Calculated properties

Ti8OsCu2Te in P3m1; HSE06+D3 (remark: the magnetic order is undecided); maximum atomic magnetic moment μ_max: 1.12 μB; spontaneous magnetization: 0.00 T; FM stabilisation energy against the most favourable competing order: -13 meV per magnetic atom
TiZrWN3 in P-6, no. 174; AM05 (remark: doubtful: it includes the strain energy of another functional's geometry); heat of formation: -1.18 eV per atom
Rb2UO4 (rubidium monouranate) in Cmmm, no. 65; SevenNet-l3i5 (machine-learned potential); lowest optical phonon frequency at Γ (imaginary shown as negative): 47.65 cm-1
Ti3ZnN in P63/mmc, no. 194; r²SCAN; cell volume per atom: 13.6 Å³ per atom
Ba3NiRuIrO9 in P-3m1; r2SCAN+U; heat of formation: -2.06 eV per atom
Ca4MnN4 in P-1; r²SCAN; closest Mn–N contact distance: 1.87 Å; closest Ca–N contact distance: 2.35 Å
Ag5S in Cmmm, no. 65; r²SCAN; maximum ρλ over the transport axes: 25.4 ×10⁻¹⁶ Ω m²
Nb2TiSiC4 in P3m1, no. 156, shear strain of +4.5% between the [1-100] and [0001] directions; r²SCAN; ⟨dNN⟩: 1.993 Å; min. Nb–1NN distance: 2.056 Å; longest Nb bond length in the first coordination shell: 2.087 Å
Na2AgAsSe4 in I-4, no. 82; HSE06; calculated direct gap Eg^dir: 1.41 eV; calculated E_gap with SO coupling: 1.39 eV
CaAuLi in Imm2, on the lattice of CaAuAg; HSE06; calculated E_gap: 0.00 eV [expt.: unstrained CaAuLi (Pnma): band gap 0 eV (metallic, no gap)]
CaAsO2I in P21/m, no. 11; r²SCAN; effective mass of electrons: 0.83 mₑ
TiPt7 in I4/mmm, no. 139, -0.5% (001) biaxial strain; r²SCAN; density of states N(E) averaged over approximately EF ± 0.2 eV: 0.894 states/eV per atom; energy difference ΔE with respect to the unstrained lattice: 0.891 meV per atom; mean in-plane stress σ∥ (positive = tensile): -1.662 GPa
KCd2AlS4 in I-42m, no. 121; r²SCAN; lowest optical phonon frequency at Γ (imaginary shown as negative): 56.62 cm-1; average ε∞: 4.881; directionally averaged long-wavelength refractive index: 2.209
Y2MgF8 in C2/m, no. 12; r²SCAN; shear modulus μ: 42.3 GPa; Young's modulus: 111 GPa; Poisson's ratio (μ): 0.31; calculated density: 4.14 g/cm^3; bulk modulus of elasticity: 94.4 GPa; universal elastic anisotropy index: 3.4
Mn6FePt in P4/mmm, no. 123; r²SCAN; slope of ln(magnetic moment) vs. ln(volume): 0.63; bulk modulus of elasticity: 110 GPa
TiCoIrAl in F-43m; r²SCAN; slope of ln(magnetic moment) vs. ln(volume): 1.19; bulk modulus of elasticity: 209 GPa